## lanthanum scandium oxide (P6̄m2), same cell size and shape as LaYO₃
LDA (VWN) results
theoretical E_gap: 1.39 eV
observed: unstrained LaScO3 (Pnma): band gap = 6.0 eV (onset of optical conductivity)

## Na₂In₂SiS₆ (Cc), based on the r2SCAN crystal structure
HSE06 hybrid DFT results
theoretical E_gap: 3.47 eV
observed: band gap = 3.27 eV (monoclinic)

## Hf2MoB6 (P6/mmm)
r2SCAN meta-GGA results
volume: 9.5 Å^3/atom

## Ga14AlSn (P4/mmm)
r2SCAN meta-GGA results
mean Ga Bader volume: 18.3 Å3
mean Al Bader volume: 15.8 Å3
mean Sn Bader volume: 22.3 Å3

## FeIr₃ (Pm3̄m)
MS-B86bl results
net magnetic moment μ: 0.83 Bohr magnetons per atom

## PtTl₂ (I4/mcm)
r2SCAN meta-GGA results
interband ε2 at 0.5 eV: 79
interband ε2 at 0.75 eV: 72
interband ε2 at 1 eV: 73
interband ε2 at 1.25 eV: 53
interband ε2 at 1.5 eV: 33
interband ε2 at 2 eV: 16

## AlV₂O₄ (I4₁/amd)
r2SCAN+U results
maximum altermagnetic spin splitting: 0.31 eV
avg. altermagnetic splitting ΔE_avg: 0.068 eV

## ordered Ta₂.₂Nb₀.₈B₄ (Immm)
r2SCAN meta-GGA results
CIELAB lightness L*: 76
a*: 3
CIELAB b* (+ yellow, − blue): 1
C* (CIELAB color): 3